Atomic electron affinity
- silicon (Si): 134 kJ/mol
- silver (Ag): 126 kJ/mol